Simulation summary

When PbTiO₃ in R3m, no. 160 is calculated with hybrid DFT (HSE06), the calculated minimum direct band gap is 3.654 eV.
When La₂MgPd₄Al₃ in P4̄m2, no. 115 is calculated with DFT (r2SCAN), the calculated bandgap energy is 0.00 eV.
When RbCu₄Se₃ in P4/mmm, no. 123 is calculated with DFT (r2SCAN), the atomic volume is 20.2 Å^3/atom.
When Ca₄PtBiO in I4mm, no. 107 is calculated with r2SCAN+rVV10, the volume-normalized absorption cross section of a small nanosphere in water (400–700 nm) is 9.1 μm²/μm³ and the volume-normalized absorption cross section of a small nanosphere in water (700–1350 nm) is 7.0 μm²/μm³.
When alpha-Al₂O₃(011̄2) is calculated with r2SCAN+U, the surface energy per unit area is 1.94 J/m2. Measurements on Al2O3 (R-3c) find a mean surface energy of 1 J/m² (from equilibrium with liquid nickel, sessile drop).
When alpha-ZrI₂ is calculated with r2SCAN and r2SCAN+rVV10, the ion-clamped dielectric constant is 13.5, the ionic contribution to the dielectric constant is 0.91, the optical index n is 3.67, the double refraction is 2.786, the reflectance in the transparent region below the gap is 0.327 and the electronic polarizability αe is 18.6 Å³ per formula unit.
When antifluorite Rb₂O is calculated with r2SCAN+rVV10, the E(VB) − E(VB−1) is 0.00 eV.
When a free-standing 2D crystal of SiP in R3m, no. 160 (thickness of 2 layers) is calculated with HSE12, the calculated bandgap energy is 1.89 eV. As measured, bulk SiP (Cmc21) has a band gap of 1.71 eV.
We ran DFT (r2SCAN) on Hf4ON in P21/c and found that its shear modulus of elasticity is 117 GPa and its modulus of elasticity in tension is 291 GPa.
When Cu2As2O7 in C2/m is calculated with DFT (r2SCAN), the shear modulus of elasticity is 40 GPa and the modulus of elasticity in tension is 103 GPa.
We ran r2SCAN + SOC on DyCuW₂O₈ in P1̄, no. 2 (remark: The undoped crystal's own electrons and holes change the coefficient by 10 μV/K or more up to 10¹⁸ per cm³ at 900 K, and the second set's often at heavier doping and lower temperature too. Those values hang on the gap, and on giving electrons and holes the same relaxation time. r2SCAN usually makes a gap too narrow. In the DFT code and without spin-orbit coupling, HSE06 gives these bands a gap of 2.37 eV) and found that its undoped electrical conductivity over relaxation time at 600 K is 3.7e-05 ×10¹⁸ per Ω m s and its undoped electrical conductivity over relaxation time at 900 K is 0.0037 ×10¹⁸ per Ω m s.
We ran r2SCAN, with a whole hole on Sc4TaC4 in C2/m (element: C, hole: whole) and found that its X-ray absorption cross section at the first maximum of the carbon K edge in the full-core-hole approximation is 2.132 Mb.
We ran hybrid DFT (HSE06) on Zn2FeV3O8 in R-3m and found that its ion-clamped dielectric constant is 4.76, its optical index n is 2.18, its double refraction is 0.010, its reflectance in the transparent region below the gap is 0.138 and its electronic polarizability αe is 19.8 Å³ per formula unit.
We ran DFT (r2SCAN) on BaCa₂Ga₂Al₂ in R3̄m, no. 166 and found that its Ga–Al nearest-neighbor distance is 2.64 Å, its Ca–Ga nearest-neighbor distance is 3.03 Å and its Ba–Al nearest-neighbor distance is 3.63 Å.
We ran DFT (r2SCAN) on Ti₄AlSi₇ in Pmm2, no. 25 and found that its incompressibility is 136 GPa.
When the (10-14) surface of KBiSe2 in R-3m (ending in Se over KBi) is calculated with r2SCAN+rVV10, the surface relaxation Δz of the outer Se atoms (relative to the slab center, outward positive) is -0.05 Å.